## BiCuYb in #186
r²SCAN+D4 results
remark: doubtful
density of states N(E) averaged over approximately EF ± 0.2 eV: 0.849 states/eV per atom

## fct PtFe
DFT (PBEsol) results
density of states N(E) averaged over approximately EF ± 0.2 eV: 0.638 states/eV per atom
average vF: 5.187 10⁵ m/s
spin polarisation in the vicinity of the Fermi level: -34.65 %
maximum atom-resolved spin moment: 2.890 Bohr magnetons
measured: ordered moment 2.8 μB (for Fe, by neutron diffraction, on a bulk sample)

## CuAgBa2 in #160, (11-20) in-plane biaxial strain of -2%
HISS results
density of states N(E) averaged over approximately EF ± 0.2 eV: 0.601 states/eV per atom
average vF: 4.399 10⁵ m/s
energy relative to the unstrained structure: 2.968 meV per atom
half-trace of the in-plane stress tensor (compression negative): -0.609 GPa

## Al2Ga3Zr3 in #47, (100) in-plane biaxial strain of -0.75%
optB86b-vdW results
density of states N(E) averaged over approximately EF ± 0.2 eV: 0.506 states/eV per atom

## CuAg2NiO4 in #10, (001) in-plane biaxial strain of -1%
DFT (PBEsol) results
density of states N(E) averaged over approximately EF ± 0.2 eV: 0.554 states/eV per atom
spin polarisation in the vicinity of the Fermi level: -19.64 %
maximum atom-resolved spin moment: 0.517 Bohr magnetons

## Ti2GeN in #194
DFT-LDA results
density of states N(E) averaged over approximately EF ± 0.2 eV: 0.543 states/eV per atom

## SnAgPd2 in #123
DFT-LDA results
density of states N(E) averaged over approximately EF ± 0.2 eV: 0.567 states/eV per atom
average vF: 5.040 10⁵ m/s

## SiGe2 in #58
DFT (PBEsol) results
density of states N(E) averaged over approximately EF ± 0.2 eV: 0.374 states/eV per atom

## MoV2S6 in R-3, +1.6% uniaxial strain along [11-20]
r²SCAN+rVV10 results
density of states N(E) averaged over approximately EF ± 0.2 eV: 0.600 states/eV per atom
energy relative to the unstrained structure: 2.304 meV per atom
σ_uniaxial (tensile > 0): 2.530 GPa

## Ni3Zn in #139
r2SCAN meta-GGA results
density of states N(E) averaged over approximately EF ± 0.2 eV: 0.842 states/eV per atom
average vF: 2.689 10⁵ m/s
spin polarisation in the vicinity of the Fermi level: -65.20 %
maximum atom-resolved spin moment: 0.725 Bohr magnetons

## OsB in #109
HSE06 hybrid DFT results
density of states N(E) averaged over approximately EF ± 0.2 eV: 0.389 states/eV per atom
average vF: 5.181 10⁵ m/s

## Sc6O in #162, (0001) in-plane biaxial strain of -3.6%
MS1 results
density of states N(E) averaged over approximately EF ± 0.2 eV: 1.438 states/eV per atom
energy relative to the unstrained structure: 30.97 meV per atom
half-trace of the in-plane stress tensor (compression negative): -6.342 GPa

## ZnSc3N(110) in #63, film thickness 9.4 Å
HISS results
density of states N(E) averaged over approximately EF ± 0.2 eV: 0.531 states/eV per atom

## CuPt5P in #123, (001) in-plane biaxial strain of -0.75%
DFT (PBEsol) results
density of states N(E) averaged over approximately EF ± 0.2 eV: 0.744 states/eV per atom
energy relative to the unstrained structure: 1.727 meV per atom
half-trace of the in-plane stress tensor (compression negative): -2.688 GPa

## Al4Zn3Ca in #123
vdW-DF3-opt1 results
density of states N(E) averaged over approximately EF ± 0.2 eV: 0.305 states/eV per atom

## InB4NSb4 in #160
SG4 results
density of states N(E) averaged over approximately EF ± 0.2 eV: 0.088 states/eV per atom